Crystal & Symmetry & Case & lab value & Method & Remark & Result \\
\hline
TaRuCu3Pt & Cm & 42% unlike-species pairs, Cm ordering & - & HISS & - & calculated energy gap 0.00 eV \\
monoclinic HfO2 (111) on orthorhombic YCuS2 (100) & - & - & - & r²SCAN+rVV10 & - & work per unit area to separate the interface into two free surfaces 1.05 J m⁻²; shortest interfacial contact distance 2.25 angstrom; interface dipole (ID) -0.703 eV \\
Mg6Sn2Si & Immm & at 600 K & - & DFT (r2SCAN) & - & phonon thermal conductivity in the a direction inside one 100 nm grain 2.0 W m-1 K-1; intragranular κ_lat along the b axis (grain size 100 nm) 1.8 W m-1 K-1; lattice thermal conductivity along the c axis within a single 100 nm grain 1.7 W m-1 K-1 \\
HfTiAuIn & P4mm & - & - & DFT (r2SCAN) & - & (Vxx − Vyy)/Vzz at the Hf site 0.00; Vzz(Ti) 1.91 ×10²¹ V/m²; (Vxx − Vyy)/Vzz at the Ti site 0.00 \\
Rh7In & Fm-3m & - & - & DFT (r2SCAN) & - & calculated energy gap 0.00 eV \\
Cu3ZnAl2 & Imma & - & - & DFT (r2SCAN) & metallic, and in good metals electrons carry most of the heat & Pugh's ductility index (B/G) 2.54; longitudinal speed of sound 5.58 km s⁻¹; transverse wave speed cT 2.83 km s⁻¹; average speed of sound 3.18 km s⁻¹; TD 405 K; theoretical minimum κL 1.1 W m-1 K-1 \\
Mo2Ni3Pt3 & R-3m & superlattice, 1/1 stacking & - & EAM (force field) & - & bulk modulus 178 GPa \\
ordered Mg1.5Cd1.5Rh & P-62m & - & - & DFT (r2SCAN) & - & E_f -0.30 eV/atom \\
Pb2MgSbBi & Cmc2_1 & - & - & MACE-MPA-0 (machine-learned potential) & - & bulk modulus 30 GPa \\
Sc6Se2S3 & C2/m & - & - & DFT-PBEsol & - & rigidity modulus 43 GPa; Young's modulus E 112 GPa \\
Ca2LaPt2 & P21/m & - & - & DFT (r2SCAN) & - & E_f -0.97 eV/atom \\
amorphous Hf82Si13Y5 oxide & - & - & - & r²SCAN+rVV10 & a learned potential made the glass; this method failed its lab check; its conductivities tend to be low & thermal conductivity (Allen-Feldman, 100 K) 0.384 W m-1 K-1; thermal conductivity (Allen-Feldman, 150 K) 0.527 W m-1 K-1; thermal conductivity (Allen-Feldman, 200 K) 0.635 W m-1 K-1; thermal conductivity (Allen-Feldman, 250 K) 0.713 W m-1 K-1; thermal conductivity (Allen-Feldman, 400 K) 0.843 W m-1 K-1; thermal conductivity (Allen-Feldman, 500 K) 0.883 W m-1 K-1 \\
Cu2O & P2_1/m & - & - & DFT (r2SCAN) & - & interband imaginary permittivity ε″ at 3 eV 8.6; interband imaginary permittivity ε″ at 5 eV 4.4 \\
LaCoB5O10 & P2_1/c & - & - & r²SCAN+U & - & Vzz(La) -16.2 ×10²¹ V/m²; (Vxx − Vyy)/Vzz at the La site 0.34; La quadrupolar coupling magnitude 80.7 MHz; maximum lanthanum nuclear quadrupole resonance (NQR) frequency 17.1 MHz; Vzz(Co) 7.31 ×10²¹ V/m²; (Vxx − Vyy)/Vzz at the Co site 0.92 \\
BaLa2Ga6 & P6/mmm & - & - & DFT (r2SCAN) & - & Ba 5d partial density of states at the Fermi level per eV per Ba atom 0.72; La 5d partial density of states at the Fermi level per eV per La atom 1.05; La 4f partial density of states at the Fermi level per eV per La atom 0.082; Ga 4s partial density of states at the Fermi level per eV per Ga atom 0.012; Ga 4p partial density of states at the Fermi level per eV per Ga atom 0.34 \\
B1 BaSe & - & Br_Se, defect formation energy minimized over growth conditions & - & r²SCAN+rVV10 with HSE06 band edges & - & defect formation energy of the +1 charge state for EF at the valence band edge -2.61 eV; defect formation energy of the 0 charge state for EF at the valence band edge 0.16 eV \\
Ta2O5 & C2/m & - & Ta2O5 (Amm2): band gap 4.0 eV (powder, diffuse reflectance) & hybrid DFT (HSE06) & doubtful: a label or description may not fit the structure that was computed & calculated Eg^dir 4.356 eV \\
ordered Mg0.5Zn0.5S0.75Te0.25 & Amm2 & -3.6% strain along [010], no Poisson relaxation & - & DFT-PBEsol & doubtful & static dielectric constant ε0 8.5 \\
Ta3MnFe8 & P3m1 & neutral Fe vacancy & - & DFT (r2SCAN) & - & vacancy-induced change in total magnetic moment -2.71 μB \\
YIr3B4 & P6_3/m & - & - & DFT (r2SCAN) & - & DOS at the Fermi level (SOC included) 0.10 per eV per atom; cohesion energy calculated with SO coupling 6.54 eV/atom \\
Ba6PdCu & P-31c & - & - & DFT (r2SCAN) & - & d(log moment)/d(log volume) 0.09; bulk modulus 12.2 GPa \\
NiRhIr2 & I-4m2 & - & - & DFT (r2SCAN) & - & closest Ni–Ir contact distance 2.65 angstrom; closest Rh–Ir contact distance 2.65 angstrom \\
Zr3Si3N8 & R-3m & - & - & DFT (r2SCAN) & - & calculated energy gap 1.39 eV \\
Ga3BP4 & I-42m & at 6 GPa & - & PBEsol+D3(BJ) & - & calculated Eg^dir 1.124 eV \\